At the HSE06 hybrid DFT level, Al on Ti's site in TiSnO4 in Cm (site 2a at 0 0 0) shows a transition level above valence band (+1/-1) of 0.76 eV and a transition level below conduction band (+1/-1) of 2.91 eV.
At the HSE06 hybrid DFT level, Ca7N9V3 in P21/m shows a computed band gap of 1.2 eV.
According to r²SCAN with HSE06 band edges, a beryllium vacancy defect in Al2BeN4Si in I-42m has a transition level above valence band (-1/-2) of 2.56 eV and a transition level below conduction band (-1/-2) of 2.12 eV.
According to r2SCAN meta-GGA, Ba3O9TiWZn in P63mc has a highest polar longitudinal frequency of 827 cm-1.
According to r2SCAN meta-GGA, Al2GaSrZn in I4mm has a bulk modulus of 64 GPa.
At the DFT (PBEsol) level, Bi2Se3 in P-421c (remark: doubtful) shows a mean electronic relative permittivity of 17.49 and a long-wavelength refractive index (mean over directions) of 4.182. Measurements on Bi2Se3 (R-3m) find an electronic permittivity of 29 (single crystal, in the basal plane, infrared optics).
At the r2SCAN meta-GGA level, CuIn2Mg6 in P-62m shows a shear modulus of 24.4 GPa, a Young's modulus of 62.8 GPa, a Poisson ratio of 0.29, a density of 3.87 g/cm³, a hydrostatic bulk modulus of 48.4 GPa and a universal anisotropy index of 0.38.
According to r2SCAN meta-GGA, LiMg2CoFeS5 in P1 has a shear modulus of 20 GPa and a Young's modulus of 53 GPa.
At the HSE12s+SOC level, the (1 1 0) AgRuScY surface in P4mm (film thickness 9.3 Å) (remark: doubtful: it includes the strain energy of another functional's geometry) shows a surface energy of 1.4 J/m2.
At the HSE06 hybrid DFT level, Zn on Te's site in Zn3BeTe4 in P-43m shows a transition level above valence band (+2/+1) of 0.76 eV, a transition level below conduction band (+2/+1) of 2.01 eV, a transition level above valence band (+1/0) of 0.94 eV, a transition level below conduction band (+1/0) of 1.83 eV, a transition level above valence band (0/-1) of 1.50 eV and a transition level below conduction band (0/-1) of 1.27 eV.
According to r2SCAN meta-GGA, the (1 0 0) MnPRb surface in P4/nmm (film thickness 13.4 Å) has a computed band gap of 0.0 eV.
At the HSE06 hybrid DFT level, a substitutionally disordered alloy of Ba0.25Sr0.75Gd2O4 in Pnma shows a computed band gap of 5.0 eV.
At the r²SCAN+U level, CrCsF6Ti in C2 shows an electron mass (at 4° from the normal to the bc plane) of 3.9 m_e and an electron mass (at 4° from c) of 50 m_e.
At the r²SCAN+SOC level, Se4Sn5Te in C2/m (remark: The undoped crystal's own electrons and holes change the coefficient by 10 μV/K or more up to 10¹⁸ per cm³ at 300 K, up to 10¹⁹ at 600 K and up to 10²⁰ at 900 K, and the second set's often at heavier doping and lower temperature too. Those values, of which some even have their sign reversed, hang on the gap, and on giving electrons and holes the same relaxation time. r2SCAN usually makes a gap too narrow. HSE06 gives these bands a gap of 0.14 eV) shows a undoped Seebeck coefficient (best conducting, 300 K) of -100 μV/K, a undoped Seebeck coefficient (best conducting, 600 K) of -31 μV/K, a undoped Seebeck coefficient (best conducting, 900 K) of 4 μV/K, a undoped Seebeck coefficient (second, 300 K) of -88 μV/K, a undoped Seebeck coefficient (second, 600 K) of -36 μV/K and a undoped Seebeck coefficient (second, 900 K) of 6 μV/K.
At the r2SCAN meta-GGA level, CuGa3Sc3 in C2/m shows an elastic constant (C44) of 69.1 GPa, an elastic constant (C55) of 56.4 GPa, an elastic constant (C66) of 53.7 GPa, an elastic constant (C15) of 1.9 GPa, an elastic constant (C25) of 2.9 GPa and an elastic constant (C35) of 3.9 GPa.
At the DFT (PBEsol) level, the (01-12) Ga2MoTi3 surface in P-3m1 shows a work function of 4.5 eV.
At the r2SCAN meta-GGA level, Ba2Au4Zn3Ge in P-4m2 shows a states at the Fermi level per eV per atom of its element (Ba 5d) of 0.50, a states at the Fermi level per eV per atom of its element (Au 5d) of 0.055, a states at the Fermi level per eV per atom of its element (Zn 3d) of 0.004, a states at the Fermi level per eV per atom of its element (Ge 4s) of 0.037 and a states at the Fermi level per eV per atom of its element (Ge 4p) of 0.44.
According to r2SCAN meta-GGA, AsO5Sb in P212121 (for T = 600 K) has a lattice thermal conductivity (a) of 4.3 W/(m K), a lattice thermal conductivity (b) of 1.9 W/(m K) and a lattice thermal conductivity (c) of 2.4 W/(m K).
According to r2SCAN meta-GGA, Al3GaO6 in R-3 has a shear modulus of 145 GPa and a Young's modulus of 366 GPa.
At the r²SCAN+rVV10 level, As3Ca2La4N2 in I4/mmm shows a mean Bader charge (Ca) of 1.46 e, a mean Bader charge (La) of 1.59 e, a mean Bader charge (As) of -1.89 e and a mean Bader charge (N) of -1.80 e.
At the evGW0@r²SCAN level, Br2H2I3In in P1 shows a computed band gap of 4.9 eV.
At the r2SCAN meta-GGA level, In3MgSr in I-4m2 shows a resistivity at 300 K (a) of 16 μΩ cm and a resistivity at 300 K (c) of 34 μΩ cm.
At the r²SCAN+U level, the (01-15) Al3MoO6 surface in R32 shows a surface energy of 2.0 J/m2.
At the r2SCAN meta-GGA level, Y2NiIrB2N2 in P-4m2 shows a field gradient's asymmetry (B) of 0.64, a field gradient Vzz (N) of 0.61 ×10²¹ V/m² and a field gradient's asymmetry (N) of 0.58.
At the r²SCAN+rVV10 level, Cs4S7V2 in C2/m shows an energy above hull of 41 meV/atom, a cohesive energy of 3.97 eV/atom and a density of 3.33 g/cm³.
At the r²SCAN+SOC level, Au substituting for Zn in Cu7Zn in Fm-3m (1 in 4) (remark: doubtful) shows a substitution energy of 0.2 eV.
According to r2SCAN meta-GGA, MnPt6Sn in P4/mmm has an elastic constant (C11) of 294 GPa, an elastic constant (C12) of 187 GPa, an elastic constant (C13) of 186 GPa, an elastic constant (C33) of 284 GPa, an elastic constant (C44) of 84.5 GPa and an elastic constant (C66) of 90.6 GPa.
According to RPBE, the (1 1 0) Cu3Ni surface in Cmmm (non-spin-polarized) has a surface energy of 1.3 J/m2.
At the r²SCAN+U shifted to the HSE06 gap level, O3V2 in P-1 shows a refractive index at long wavelengths of 2.36, an electronic permittivity of 5.56, a refractive index at 589 nm of 2.54, a birefringence at long wavelengths of 0.159, a birefringence at 589 nm of 0.241 and an onset of direct absorption at 1 per μm of 2.69 eV.
At the r2SCAN meta-GGA level, Pd8Si2Te in C2/m shows an energy of formation of -0.5 eV/atom.
At the r2SCAN meta-GGA level, Co6Sc12Te in Im-3 shows a magnetisation of 0.034 T and a spin polarisation at Fermi level of 42 %.
According to r2SCAN meta-GGA, Al6NiZn2 in P-62m has a field gradient Vzz (Ni) of 2.10 ×10²¹ V/m², a field gradient's asymmetry (Ni) of 0.00, a quadrupole coupling size (Ni) of 8.22 MHz, a highest NQR line (Ni) of 4.11 MHz, a field gradient Vzz (Zn) of 4.77 ×10²¹ V/m² and a field gradient's asymmetry (Zn) of 0.00.